C15H8ClFO2 in P-1 by r2SCAN+rVV10 -> mean C Bader volume 10.1 Å^3, mean H Bader volume 6.3 Å^3, mean O Bader volume 16.3 Å^3, mean Cl Bader volume 29.6 Å^3, mean F Bader volume 15.8 Å^3
Zr5In2C3H2 in #156 by r²SCAN -> elastic shear modulus 69 GPa, Young's modulus (Y) 176 GPa
Ge-Te-S glass (33 at.% Te and 17 at.% S, balance Ge) by r2SCAN+rVV10 (remark: a learned potential made the glass) -> density 5.024 g/cm^3, Young's modulus (Y) 32.7 GPa, average coordination number Z 3.02, average bond length 2.589 angstrom, ΔE_form -0.00911 eV atom⁻¹
SrCaV2O6 in Pmc21 by r2SCAN+U -> bulk-to-shear modulus ratio 1.88, longitudinal wave velocity 7.93 km/s, vt 4.42 km/s, mean sound speed 4.92 km/s, θ_Debye 656 K, κph,min 1.9 W/mK
SrGeO2 in P4/n by r²SCAN -> E_f -1.98 eV atom⁻¹
AuN2Te in #2 by HSE06 -> theoretical direct band gap 1.93 eV, theoretical Eg (with SOC) 1.13 eV, theoretical Eg^dir (with SOC) 1.84 eV
Ti3B4 in #71 by r²SCAN -> ⟨ε2^inter⟩ (800–2500 nm) 25
AgGa3As2Se2 in #115, p-type conduction by HSE06 + spin-orbit coupling -> Seebeck coefficient α for a doping density of 1e+18/cm³ at 900 K 602 μV/K, Seebeck coefficient α for a doping density of 1e+19/cm³ at 900 K 476 μV/K, Seebeck coefficient α for a doping density of 1e+20/cm³ at 900 K 286 μV/K, Seebeck coefficient α for a doping density of 1e+21/cm³ at 900 K 124 μV/K
Ir5Pt4 in #139 by r²SCAN -> E_f 0.08 eV atom⁻¹
Sc3SiS2 in #71 by isotropic Eliashberg theory in r2SCAN -> isotropic Migdal–Eliashberg critical temperature 0.0 K
Ba6Bi2PN in #14 by r2SCAN+rVV10 -> average partial charge on barium by Bader partitioning 1.25 e, average partial charge on bismuth by Bader partitioning -1.85 e, average partial charge on phosphorus by Bader partitioning -1.91 e, average partial charge on nitrogen by Bader partitioning -1.90 e
Cd3Hg5Se4Te4 in #160 by r²SCAN -> atomic volume 32.4 Å^3/atom
Ca2Ni7P4 in #31 by r²SCAN -> Drude plasma energy ħΩ_p 1.94 eV, RMS Fermi velocity 1.85 ×10⁵ m/s, λ × ρ0 26.3 ×10⁻¹⁶ Ω m², lowest plasma frequency ωp 1.27 eV, maximum plasma energy ħω_p 2.68 eV, ρλ product along the best axis 14.7 ×10⁻¹⁶ Ω m²
ScRu5Ga4 in #123 by r²SCAN -> density of states at the Fermi level 0.90 per eV per atom
LaAgTiO4 in P4/nmm by HSE06 -> atomic volume 13.3 Å^3/atom; vs experiment: volume = 13.31 Å³/atom (diffraction)
SbB31N32 in #44 by HSE06+D3 -> E_f -1.15 eV atom⁻¹
YMn3B2 in #191 by r²SCAN -> interband ε2 at 0.5 eV 48, interband ε2 at 0.75 eV 33, interband ε2 at 1 eV 27, interband ε2 at 1.25 eV 18, interband ε2 at 1.5 eV 18, interband ε2 at 2 eV 18
LuScO2I2 in #12 by r2SCAN+rVV10 shifted to the HSE06 gap -> static index of refraction (electronic only) 2.10, ε∞ 4.41, refractive index n (λ = 589 nm) 2.16, long-wavelength Δn 0.075, birefringence Δn at 589 nm 0.086, Abbe value 24
AcScTeO6 in #149 by r2SCAN shifted to the HSE06 gap -> refractive index for 589 nm light polarised normal to the c axis 1.90, refractive index along the c axis at 589 nm 1.86
Cu7Ag in C2/m by r²SCAN -> elastic shear modulus 46.6 GPa, Young's modulus (Y) 127 GPa, Poisson ratio (ν) 0.36, density 9.41 g/cm^3, bulk modulus under hydrostatic loading 152 GPa, A^U 2.2
Mn3Si in I4/mmm by r²SCAN -> maximum atomic magnetic moment μ_max 3.33 Bohr magnetons, Js 0.26 T, unsigned degree of spin polarisation at EF 77 %, energy by which FM order is favored over the best competing order -159 meV per magnetic atom; vs experiment: Mn3Si (DO3, Fm-3m): ordered moment = 0.19 μB (for Mn, A,C site)
HfZrTaS6 in #149, free-standing 2D crystal, 2-layer-thick film by HSE06+D3(BJ) -> E_vac − EF 5.23 eV
DyIrSi3 in #107 by r2SCAN + spin-orbit coupling (remark: The undoped crystal's own electrons and holes change the coefficient by 10 μV/K or more up to 10²¹ per cm³ at 300 K, up to 10²¹ at 600 K and up to 10²¹ at 900 K, and the second set's often at heavier doping and lower temperature too. Those values hang on the overlap, and on giving electrons and holes the same relaxation time. In the DFT code and without spin-orbit coupling, HSE06 gives these bands no gap) -> undoped a-axis Seebeck coefficient at 300 K 2 μV/K, undoped a-axis Seebeck coefficient at 600 K 2 μV/K, undoped a-axis Seebeck coefficient at 900 K 1 μV/K, intrinsic c-axis thermopower at 300 K 4 μV/K, intrinsic c-axis thermopower at 600 K 7 μV/K, intrinsic c-axis thermopower at 900 K 12 μV/K
Gd3ReO8 in #14 by r²SCAN -> main component Vzz of the EFG tensor at Re 11.3 ×10²¹ V/m², (Vxx − Vyy)/Vzz at the Re site 0.75, magnitude of the Re quadrupole coupling constant 532 MHz, maximum rhenium nuclear quadrupole resonance (NQR) frequency 147 MHz